According to r2SCAN, Ni21Ge2B6 [Fm-3m, cubic] has a states at the Fermi level per eV per atom of its element (Ni 3d) of 0.64, a states at the Fermi level per eV per atom of its element (Ge 4s) of 0.088, a states at the Fermi level per eV per atom of its element (Ge 4p) of 0.24 and a states at the Fermi level per eV per atom of its element (B 2p) of 0.17. At the r2SCAN+rVV10 level, PS2F [Pnna, orthorhombic] shows a hole mass (along a) of 0.31 m_e, a hole mass (along c) of 4.6 m_e and a hole mass (along b) of 7.0 m_e. According to r2SCAN shifted to the HSE06 gap, Na3Er2PuS6 [C2/m, monoclinic] has a refractive index at long wavelengths of 2.14, an electronic permittivity of 4.56, a refractive index at 589 nm of 2.21, a birefringence at long wavelengths of 0.141, a birefringence at 589 nm of 0.173 and an onset of direct absorption at 1 per μm of 3.01 eV. According to r2SCAN, La5CoIn2 [Pbam, orthorhombic] (remark: metallic, and in good metals electrons carry most of the heat) has a bulk over shear modulus of 2.72, a longitudinal sound speed of 3.05 km/s, a transverse sound speed of 1.51 km/s, a mean sound speed of 1.70 km/s, a Debye temperature of 160 K and a minimum lattice thermal conductivity of 0.34 W/(m K). At the r2SCAN level, Co3Ni2Pt3 [Immm, orthorhombic] shows an elastic constant (C11) of 304 GPa, an elastic constant (C12) of 169 GPa, an elastic constant (C13) of 173 GPa, an elastic constant (C22) of 281 GPa, an elastic constant (C23) of 187 GPa and an elastic constant (C33) of 296 GPa. According to r2SCAN+U, SrAg2PuCl8 [P-1, triclinic] has a sizes of spin moments (with spin-orbit coupling, Pu) of 3.79 μB. At the r2SCAN level, Cu4Au4Sn [I4/m, tetragonal] shows a permittivity at 633 nm (ε1) of -12 and a permittivity at 633 nm (ε2) of 12. According to r2SCAN, the IrSn/In2AsP(001) contact has an interface energy of 0.82 J/m². At the r2SCAN level, Y6In2ON [Fm-3m] shows a mean interband ε2 from 800 to 2500 nm of 9.1. At the r2SCAN+rVV10 level, V2Te9 [C2/c, monoclinic] shows a nearest neighbours (Te–Te) of 2.67 Å and a nearest neighbours (V–Te) of 2.79 Å. At the r2SCAN+rVV10 level, a cubic Ir(110)/orthorhombic LaRh(010) stack shows a work of separation of 4.07 J/m², a shortest distance across of 2.76 Å and a contact potential of 2.13 eV. According to r2SCAN+rVV10, a cubic Ca3BiN(100)/polar orthorhombic ZrO2(100) stack has a work of separation of 1.78 J/m², a shortest distance across of 1.95 Å and an interface dipole of -1.25 eV. According to r2SCAN, Mg6La4AgAu [Fmm2, orthorhombic] has a volume of 27 Å³ per atom. According to r2SCAN, CrFeRh4Ga2 [P4/mmm, tetragonal] has a reflectance (450 nm) of 54 %, a reflectance (550 nm) of 54 %, a reflectance (633 nm) of 54 % and a reflectance (650 nm) of 54 %. At the r2SCAN+rVV10 level, La4BiTe2S [P2/m, monoclinic] shows an electrons per atom (filled shells, La 5d) of 2.1, an electrons per atom (filled shells, La 4f) of 0.2, a band centre from the Fermi level (filled shells, La 4f) of -2.04 eV, an electrons per atom (filled shells, Bi 6s) of 1.5, a band centre from the Fermi level (filled shells, Bi 6s) of -10.93 eV and an electrons per atom (filled shells, Bi 6p) of 3.6. At the optB86b-vdW level, thortveitite-type indium disilicate (-1.6% uniaxial strain along [010]) shows a volume of 12 Å³ per atom. Experimentally, unstrained In2Si2O7 (C2/m) has a volume of 11.89 Å³/atom (300 K, diffraction). According to r2SCAN, magnesium dititanate [P2_1, monoclinic] has a mean electron effective mass of 2.80 electron masses. At the r2SCAN+rVV10 level, Cs2TlSb7 [P-1] shows a calculated band gap of 0.8 eV. At the r2SCAN+rVV10 level, C14H24FeKN8 [I4/m, tetragonal] shows a nearest neighbours (C–H) of 1.08 Å, a nearest neighbours (C–N) of 1.17 Å, a nearest neighbours (Fe–C) of 1.93 Å and a nearest neighbours (K–N) of 2.89 Å. At the TPSSh level, GeAsSe [Pnna] (+4.5% uniaxial strain along [100], other dimensions held) shows a calculated band gap of 2.0 eV. At the HSE06 level, CaLa2Pt2(100) [P4/mbm, tetragonal] (7.9 Å film) (remark: doubtful: it includes the strain energy of another functional's geometry) shows a surface energy of 0.7 J/m². According to r2SCAN, PdNiSn2(11-20) [P-3m1, trigonal] (8.0 Å film) has a mean distance to the nearest neighbour of 2.564 Å, a distance between the film's outermost nuclei of 5.942 Å and a shortest distance between two atoms of 2.520 Å. According to r2SCAN+U+rVV10, CoRe2O8 [P-3m1, trigonal] has a nearest neighbours (Re–O) of 1.71 Å and a nearest neighbours (Co–O) of 2.04 Å. At the r2SCAN level, Sc2Ru4GaAl [P4/mmm] shows a volume of 15 Å³ per atom. According to r2SCAN, DyCoGa5 [P4/mmm, tetragonal] has an elastic constant (C11) of 195 GPa, an elastic constant (C12) of 40.1 GPa, an elastic constant (C13) of 56.0 GPa, an elastic constant (C33) of 192 GPa, an elastic constant (C44) of 58.7 GPa and an elastic constant (C66) of 54.6 GPa. At the HSE06 level, β-tin selenide shows a calculated least direct gap of 0.72 eV. Experimentally, SnSe (orthorhombic, Pnma) has a smallest direct gap of 1.2 eV (300 K). According to r2SCAN+rVV10, MnInSn2S5 [P21] has a formation energy of -0.6 eV per atom. At the HSE06 level, MgNi5(100) [Cmmm, orthorhombic] (10.7 Å film) (remark: doubtful: the run may have ended in a false, metastable or unconverged electronic or spin state) shows a density of states within about 0.2 eV of the Fermi level of 0.203 states/eV per atom, a spin polarisation near the Fermi level of 18.34 % and a largest spin moment on one atom of 1.025 μB. At the r2SCAN level, Mg3Mo2O9 [Pnma, orthorhombic] (no spin) shows a volume of 14 Å³ per atom. At the r2SCAN level, RbLaO2 [P6_3/mmc, hexagonal] shows an electrons per atom (filled shells, O 2p) of 4.9 and a band centre from the valence band top (filled shells, O 2p) of -0.88 eV. According to r2SCAN, ScHfNi(001) [Pnma, orthorhombic] (7.6 Å film) has a work function of 3.0 eV. According to r2SCAN+U, Sr6Mn3FeO14 [Amm2, orthorhombic] (remark: metallic, and in good metals electrons carry most of the heat) has a bulk over shear modulus of 1.65, a longitudinal sound speed of 6.92 km/s, a transverse sound speed of 4.01 km/s, a mean sound speed of 4.45 km/s, a Debye temperature of 575 K and a minimum lattice thermal conductivity of 1.6 W/(m K).